DFT results

crystal  space group  method  isotropic Poisson's ratio  elastic constant C11 [GPa]  elastic constant C12 [GPa]  elastic constant C13 [GPa]  experiment
Tl3AsSe3  R3m  vdW-DF2  0.388  19.1  11.9  12.7  C11 = 33.9 GPa (acoustic velocity)